Simulation summary

MgAg2SiTeS3 [Cm] | r2SCAN | density 4.32 g/cm³ | energy above competing phases 127 meV/atom | cohesive energy 3.53 eV/atom
P-on-N substitutional defect at the interface of Al0.25Ga0.75N on (0001)-oriented GaN, sheet concentration of 2.85×10¹⁴ atoms/cm² | HSE06 | energy relative to the main interface site (in place of N, in the interior of GaN) 0.02 eV | energy relative to the main interface site (in place of N, in the fourth atomic layer of GaN) 0.00 eV | energy relative to the main interface site (in place of N, in the second atomic layer of GaN) 0.01 eV | energy relative to the main interface site (in place of N, in the interior of Al0.25Ga0.75N) 0.31 eV
P42/mnm MgF2(100) on F-43m HoNiSb(110) | r2SCAN+rVV10 | work of separation 0.642 J/m² | shortest distance across 2.37 Å | interface dipole -0.0162 eV
AlGaRh2 [P4/mmm] | r2SCAN | field gradient Vzz (Rh) -0.33 ×10²¹ V/m² | field gradient's asymmetry (Rh) 0.53 | field gradient Vzz (Ga) 0.87 ×10²¹ V/m² | field gradient's asymmetry (Ga) 0.00 | quadrupole coupling size (Ga) 3.61 MHz | highest NQR line (Ga) 1.80 MHz
Mg7La4Ge6 [C2/m], (001) face, half a plane of Mg termination above LaMg | r2SCAN | tensile surface stress averaged over directions 1.1 N/m
Bi8Te3 [R-3m] | r2SCAN+rVV10 (remark: metallic, and in good metals electrons carry most of the heat) | bulk over shear modulus 1.80 | longitudinal sound speed 2.63 km/s | transverse sound speed 1.49 km/s | mean sound speed 1.65 km/s | Debye temperature 150 K | minimum lattice thermal conductivity 0.29 W/(m K)
melt-quenched amorphous Si0.63Ta0.37O1.814N0.247 | r2SCAN (remark: a learned potential made the glass) | formation energy -2.652 eV/atom
CsCl-type CsI [Pm-3m] | MS2 | isotropic shear modulus 7.13 GPa | isotropic Young's modulus 17.8 GPa | isotropic Poisson's ratio 0.245 | elastic constant C11 23.7 GPa | elastic constant C12 5.6 GPa | elastic constant C13 5.6 GPa; vs observed: shear modulus = 7.3 GPa (CsCl type), Young's modulus = 18 GPa (cubic, polycrystal, 293 K), Poisson's ratio = 0.26 (CsCl type), C11 = 24.46 GPa (CsCl type, single crystal, 298 K, adiabatic), C12 = 6.6 GPa (cubic, single crystal, 298 K)
Al3NiHf2 [P63/mmc], neutral Al-on-Ni antisite, vs. pure elements, 36 atoms/cell | r2SCAN | formation energy 0.34 eV
CoBa2F6 [Cmce], at T = 300 K | r2SCAN+U | lattice thermal conductivity within one 100 nm grain (a) 2.2 W/(m K) | lattice thermal conductivity within one 100 nm grain (b) 2.0 W/(m K) | lattice thermal conductivity within one 100 nm grain (c) 2.0 W/(m K)
Zr6NO [R32], S substituting for O, 1 in 4 | r2SCAN+D3(BJ)-ATM | density of states within about 0.4 eV of the Fermi level 0.644 states/eV per atom
RbCO3 [R-3c], keeping the CsCO3 lattice | PBEsol (remark: without LO-TO splitting) | highest zone-center phonon 1421 cm⁻¹
AuPa(PO4)2 [C2/m] | HSE06 | theoretical band gap 3.02 eV
Pd3S2 [R32] | r2SCAN | mean Bader charge (Pd) 0.26 e | mean Bader charge (S) -0.39 e
MnCrAs2 [Pmn21] | MACE-MPA-0 (machine-learned potential) | lowest optical phonon at the zone centre (negative if imaginary) 110.5 cm⁻¹
BiSn2Ag6Au3 [P3m1], keeping the Ni3Ag6Sn2Bi lattice | HSE06 | density of states within about 0.4 eV of the Fermi level 0.240 states/eV per atom
Ti5Sc [P-62m] | r2SCAN | formation energy 0.03 eV per atom
Sr3Ir2O7 [P2/c] | r2SCAN | bulk modulus 153 GPa; vs observed: Sr3Ir2O7 (I4/mmm): bulk modulus = 157 GPa (298 K, synchrotron powder XRD in diamond anvil cell)
AlAgMg [Cmcm] | r2SCAN | shear modulus 38 GPa | Young's modulus 99 GPa
ScKPo2 [P63/mmc] | vdW-DF-C09 | formation energy -1.07 eV per atom
AgPtIO6 [P-31c] | r2SCAN shifted to the HSE06 gap | theoretical onset above band gap 0.49 eV | onset of direct absorption at 10 per μm 2.86 eV | direct absorption at 589 nm 0.00 per μm | efficiency of an ideal solar cell 0.5 μm thick by direct absorption 9.9 %
Y5Cu4Al [P4/mmm], (110) surface, 9.7 Å film | r2SCAN | theoretical band gap 0.00 eV
hcp Al [P63/mmc], [1-100]–[0001] shear strain: +1.2% | EAM (force field) | lowest optical phonon at the zone centre (negative if imaginary) 122.3 cm⁻¹
RuMgBa2O6 [Fm-3m] | r2SCAN | field gradient Vzz (Ba) 0.00 ×10²¹ V/m² | field gradient Vzz (Mg) 0.00 ×10²¹ V/m² | field gradient Vzz (Ru) 0.00 ×10²¹ V/m² | field gradient Vzz (O) 5.53 ×10²¹ V/m² | field gradient's asymmetry (O) 0.00 | quadrupole coupling size (O) 3.43 MHz
CaSn2Sb [P4/mmm] | LAK | density of states within about 0.2 eV of the Fermi level 0.471 states/eV per atom
Cd5Rb2As4 [Cmcm], substitutional Ag on the Cd site (site 3 of 3), 1/20 substitution | LDA (remark: doubtful: it includes the strain energy of another functional's geometry) | substitution energy 0.68 eV
AlCa3Na3As4 [P63mc] | r2SCAN | shear modulus 23 GPa | Young's modulus 59 GPa
RhScB4 [Cmmm] | r2SCAN | permittivity at 633 nm (ε1) 13 | permittivity at 633 nm (ε2) 15
IrB3 [P63/mmc] | r2SCAN | permittivity at 633 nm (ε1) -3.9 | permittivity at 633 nm (ε2) 7.3
Ba2AsCl [R-3m] | r2SCAN+rVV10 | shear modulus 18 GPa | Young's modulus 44 GPa
Cs2Sn2PSb [P3m1] | MS2 | hole mass (harmonic mean over directions) 0.423 m_e
sillenite TiBi12O20 | r2SCAN | volume 16.2 Å³ per atom; vs observed: volume = 16.09 Å³/atom (293 K, diffraction)